Calculated properties

Crystal & Symmetry & expt. & Functional & Remark & Result \\
\hline
KCmS$_2$ & R-3m & - & DFT-HSE06 & - & computed smallest direct gap 3.09 eV; computed electronic band gap E$_g$ with SOC included 2.94 eV \\
Pb$_2$Pa$_2$O$_7$ & Cmmm & - & DFT-HSE06 & - & computed smallest direct gap 3.77 eV; computed electronic band gap E$_g$ with SOC included 3.12 eV; computed direct band gap with SOC 3.64 eV \\
PbMnCl$_4$ & I4$_1$/amd & - & r2SCAN+U+rVV10 & - & computed smallest direct gap 3.95 eV; computed electronic band gap E$_g$ with SOC included 3.28 eV \\
Ba$_2$VO(PO$_4$)$_2$ & C2/c & - & DFT-HSE06 & - & computed smallest direct gap 3.98 eV \\
C$_{12}$H$_{36}$Br$_2$P$_4$Tc & I-42m & - & DFT-HSE06 & - & computed smallest direct gap 1.88 eV \\
NiAl$_2$O$_5$ & Pnnm & - & r2SCAN+U & - & computed smallest direct gap 1.75 eV \\
TiSnGeO$_6$ & P-31c & - & DFT-HSE06 & - & computed smallest direct gap 4.39 eV; computed electronic band gap E$_g$ with SOC included 4.09 eV; computed direct band gap with SOC 4.39 eV \\
FrCr$_5$S$_8$ & C2/m & - & DFT-r2SCAN & - & computed smallest direct gap 1.30 eV; computed electronic band gap E$_g$ with SOC included 1.29 eV \\
RbLi6NbO6 & R-3m & - & DFT-r2SCAN & - & computed smallest direct gap 4.41 eV \\
GeO$_2$ (germanium dioxide) & C2 & GeO2 (rutile, P42/mnm): band gap 4.68 eV (10 K, optical absorption), band gap 4.68 eV & DFT-HSE06 & - & computed smallest direct gap 5.72 eV; computed electronic band gap E$_g$ with SOC included 5.62 eV \\
KLiInCl$_3$ & P2$_1$/m & - & r2SCAN+rVV10 & - & computed smallest direct gap 3.54 eV \\
CaGa3N3 & R3m & - & DFT-HSE06 & - & computed smallest direct gap 2.46 eV \\
SbPS4 & P-1 & - & DFT-HSE06 & - & computed smallest direct gap 2.75 eV; computed electronic band gap E$_g$ with SOC included 2.69 eV; computed direct band gap with SOC 2.69 eV \\
KClF$_4$ (potassium tetrafluorochlorate) & I4/mcm & - & DFT-HSE06 & - & computed smallest direct gap 5.57 eV \\
DyNbO4 & C2/c & band gap 4.9 eV (monoclinic fergusonite, powder, 300 K, diffuse reflectance) & DFT-HSE06 & 4f levels left out & computed smallest direct gap 5.38 eV \\
CaPdO$_2$ & C2/m & - & DFT-HSE06 & - & computed smallest direct gap 3.54 eV \\
Pb$_2$Ti$_4$O$_9$F$_2$ & C2/m & - & DFT-HSE06 & - & computed smallest direct gap 4.09 eV \\
C11H18O3S2 & C2 & - & r2SCAN+rVV10 & - & computed smallest direct gap 3.09 eV \\
Na$_2$PaSe$_3$ & C2/m & - & DFT-HSE06 & - & computed smallest direct gap 2.31 eV \\
orthorhombic neodymium(III) sulfide & - & Nd2S3 (γ, Th3P4-defect structure, I-43d): band gap 2.5 eV & DFT-HSE06 & 4f levels left out & computed smallest direct gap 1.53 eV \\
C$_{12}$H$_{12}$CoN$_{10}$O$_2$S$_2$ & P2$_1$/c & - & r2SCAN+rVV10 & - & computed smallest direct gap 1.40 eV \\
PbPu(HF2)2F4 & C2/m & - & DFT-r2SCAN & - & computed smallest direct gap 1.56 eV \\
HfSnCl$_6$ & P-31c & - & r2SCAN+rVV10 & - & computed smallest direct gap 3.49 eV; computed electronic band gap E$_g$ with SOC included 3.35 eV \\
Cs$_2$Cd$_3$I$_8$ & Cm & - & r2SCAN+rVV10 & - & computed smallest direct gap 2.97 eV; computed electronic band gap E$_g$ with SOC included 2.66 eV \\